DFT results

Crystal	Symmetry	Case	Method	Remark	Result	experiment
trigonal Mg5BaSb4	P-3m1	-	HSE06 + spin-orbit coupling	-	carrier concentration n = p in the undoped material at 600 K 6.5e+16 cm⁻³; carrier concentration n = p in the undoped material at 900 K 1.1e+18 cm⁻³	-
trigonal MoWNb	P3m1	-	DFT (r2SCAN)	-	real part of the dielectric function at 633 nm -3.0; Im(ε) at 633 nm 25	-
trigonal Zn5CdS5Se	P3m1	-	MVS	-	directionally averaged hole effective mass (harmonic mean) 0.553 m₀	-
rhombohedral AlPdBa2	R3m	-	r²SCAN+rVV10	-	plasma frequency 2.85 eV; root-mean-square Fermi velocity 3.97 ×10⁵ m/s; figure of merit ρ_0λ 27.8 ×10⁻¹⁶ Ω m²; smallest principal plasma frequency 1.98 eV; largest principal plasma frequency 3.19 eV; ρλ product along the best axis 22.7 ×10⁻¹⁶ Ω m²	-
orthorhombic copper germanium selenide	-	S_Se defect (next to 3 Cu and 1 Ge), 1 in 15	MACE-MPA-0 (machine-learned potential)	-	energy of substitution -0.17 eV	-
monoclinic TiHfAuO5	P21/c	-	r²SCAN+U	-	mass density 8.34 g/cc; energy above the lowest-energy combination of other phases 88 meV atom⁻¹	-
tetragonal Mn5V7C4	P4/mmm	double counting: fixed, bands: pbesol, kelvin: 600	PBEsol+DMFT at 600 K with a fixed double counting	-	magnetic-ion contribution to the states at the poorer edge of the DMFT gap (0 if there is no gap or a wide band sets it) 0.00 %	-
triclinic PuHg2CsCl8	P-1	-	r²SCAN+rVV10	-	effective electron mass at 27° to the b* axis 3.9 m₀; conduction-band effective mass at 14° from [1−10] 6.7 m₀; effective mass of electrons at an angle of 9° to the crystallographic c axis 11 m₀	-
orthorhombic RhVB3	Cmcm	-	DFT (r2SCAN)	-	V-3d N(E_F) per eV per V atom 1.03; Rh-4d N(E_F) per eV per Rh atom 0.30; B-2p N(E_F) per eV per B atom 0.051	-
monoclinic SnAc2Br8	C2/m	-	hybrid DFT (HSE06)	-	calculated minimum vertical gap between the valence and conduction bands 3.62 eV; calculated electronic band gap E_g with SOC included 3.30 eV; calculated E_g^dir (with SOC) 3.53 eV	-
orthorhombic Cd2AgTlF8	Pmmm	-	hybrid DFT (HSE06)	-	calculated bandgap energy 0.88 eV	-
Ba7CuFe6F34	C2/m	-	r²SCAN+U	-	energy separation to the next valence band of the same spin 0.68 eV; E_VBM − E_VBM(opposite spin) 0.82 eV	-
tetragonal Zn4Pd2La	P42/mnm	-	DFT (r2SCAN)	-	3d orbital population per Zn atom (occupied states) 10; occupied Zn 3d band center relative to the Fermi level -7.49 eV	-
triclinic HfY3La3SrO12	P1	-	DFT (r2SCAN)	-	net magnetization 0.00 μ_B/atom	-
La3Mg3Ir2Pd	P-62m	-	DFT (r2SCAN)	-	plasma frequency 2.71 eV; root-mean-square Fermi velocity 3.32 ×10⁵ m/s; figure of merit ρ_0λ 24.6 ×10⁻¹⁶ Ω m²; smallest principal plasma frequency 2.33 eV; largest principal plasma frequency 3.35 eV; ρλ product along the best axis 15.6 ×10⁻¹⁶ Ω m²	-
triclinic PdRh2Sr8	P-1	-	DFT (r2SCAN)	-	C24 -3.9 GPa; C25 -0.6 GPa; C26 1.8 GPa; C34 -3.2 GPa; C35 -3.2 GPa; C36 -0.4 GPa	-
Pm-3m TmIn3(111) on R3m MoS2(0001)	-	-	r²SCAN+rVV10	-	shortest nearest-neighbor distance across the interface 2.87 Å; interface dipole (ID) -0.55 eV	-
rhombohedral MnPS3 (manganese phosphorus trisulfide)	R-3	-	r²SCAN+rVV10	-	highest spin moment in any atom-centred sphere 4.33 μ_B	MnPS3 (monoclinic layered, antiferromagnetic, C2/m): ordered moment 4.43 μB (for Mn, neutron powder diffraction)
orthorhombic Pd2SrP	Pnma	-	DFT (r2SCAN)	-	reflectivity (450 nm) 43 %; reflectivity (550 nm) 41 %; reflectivity (633 nm) 43 %; reflectivity (650 nm) 42 %	-
orthorhombic Sr2OIBr	Ima2	-	WC	doubtful	directionally averaged hole effective mass (harmonic mean) 1.118 m₀	-
triclinic W2Ca2SrBa3O12	P1	-	DFT (r2SCAN)	without LO-TO splitting	highest optical phonon frequency at Γ 827 cm⁻¹	-
CuAgAuZn	I-4m2	-	DFT (r2SCAN)	-	asymmetry parameter of the electric field gradient at Zn 0.00; magnitude of the Zn quadrupole coupling constant 0.450 MHz; highest nuclear quadrupole resonance frequency of zinc 0.135 MHz	-
Cs2MnAuCl6	I4/mmm	-	r²SCAN+U+rVV10	-	energy above the convex hull 50 meV atom⁻¹; mass density 4.42 g/cc; DFT+SOC formation energy -1.564 eV per atom	-
AgScMo2O8	P-3m1	electrons	HSE06 + spin-orbit coupling	-	thermoelectric power (TEP) at 900 K with doping of 1e+18 per cubic centimetre -822 uV/K; thermoelectric power (TEP) at 900 K with doping of 1e+19 per cubic centimetre -623 uV/K; thermoelectric power (TEP) at 900 K with doping of 1e+20 per cubic centimetre -425 uV/K; thermoelectric power (TEP) at 900 K with doping of 1e+21 per cubic centimetre -226 uV/K	-